First-principles data

Task: estimate the r2SCAN meta-GGA result for monoclinic KPt3(CN)7 (space group C2).
Answer: net magnetic moment μ 0.00 μB/atom

Task: estimate the r2SCAN+rVV10 result for orthorhombic cesium nitrite (space group Imm2).
Answer: net magnetic moment μ 0.00 μB/atom

Task: estimate the HSE06 hybrid DFT result for orthorhombic NbO2I (space group Ama2).
Answer: calculated minimum vertical gap between the valence and conduction bands 1.81 eV

Task: estimate the HSE06 hybrid DFT result for Ba2LaAl2NbO9 (space group P-3m1).
Answer: calculated bandgap 4.35 eV

Task: estimate the r2SCAN meta-GGA result for rhombohedral ferric oxide (space group R-3).
Answer: calculated minimum vertical gap between the valence and conduction bands 1.41 eV
Experiment gives Fe2O3 (corundum, R-3c) a smallest direct gap of 2.58 eV (photoelectrochemical spectral response).

Task: estimate the PET-MAD-S 1.6 (machine-learned potential) result for famatinite Cu3SbS4 (space group I-42m).
Answer: formation energy -0.33 eV per atom
As measured, it has a formation enthalpy of -248 kJ/mol (powder, 298 K, EMF).

Q: What does r2SCAN meta-GGA give for rhombohedral In2(CN2)3 (space group R-3c)?
A: The average volume per atom is 14.1 A^3/atom.

Q: What does DFT-LDA give for hexagonal LiBaBi (space group P6_3/mmc)?
A: The lowest zone-centre optic mode frequency (negative when imaginary) is 55.04 cm-1.

Task: estimate the r2SCAN+U result for hexagonal NaCaCrF6 (space group P6_322) (remark: the magnetic order is undecided).
Answer: maximum magnetic moment on an individual atom 2.41 μB, magnetic polarization J 0.29 T and energy advantage of parallel spin alignment over the best alternative arrangement 0.0 meV per magnetic atom

Q: What does r2SCAN+D3(BJ) give for a sheet of InGa3Se4 (space group P21/m) (3 layers) (remark: doubtful)?
A: The surface electron affinity χ is 3.98 eV.

Task: estimate the PBE0 result for orthorhombic lithium tetrafluoroborate (space group Cmcm).
Answer: formation energy -3.11 eV per atom
Experiment gives LiBF4 (P3121) a formation enthalpy of -1876 kJ/mol, or -3.241 eV/atom (298 K).

Q: What does r2SCAN meta-GGA give for orthorhombic Th3NiRu2 (space group Cmcm)?
A: The average volume per atom is 22.2 A^3/atom.

Q: What does DFT (PBEsol) give for Ag2SiO3 (space group Cmcm)?
A: The harmonic average of the effective mass of holes over crystal directions is 1.117 m₀, the Voigt–Reuss–Hill shear modulus is 22.85 GPa, the VRH Young's modulus is 62.04 GPa, the isotropic Poisson ratio (VRH) is 0.357 and the polycrystalline P-wave velocity is 4.258 km s⁻¹.

Task: estimate the r2SCAN+rVV10 result for rhombohedral indium(III) iodide (space group R-3).
Answer: electric field gradient V_zz at the I site -43.01 10²¹ V/m², asymmetry parameter of the electric field gradient at the iodine site 0.30 and highest ν_NQR(¹²⁷I) 211.1 MHz

Q: What does GW (G0W0@r2SCAN) give for monoclinic KBr2(ClO2) (space group C2)?
A: The calculated bandgap is 2.86 eV.

Task: estimate the r2SCAN with spin-orbit coupling result for scheelite calcium tungstate.
Answer: VB-edge spin splitting Δ_v from r2SCAN 0.000 meV, valence-band-edge Rashba constant calculated with r²SCAN 0.00 eV Å, CBM spin splitting (r2SCAN) 0.000 meV, r2SCAN Rashba coefficient α_R at the CBM 0.00 eV Å and valley splitting at the valence band maximum (r2SCAN) 0.000 meV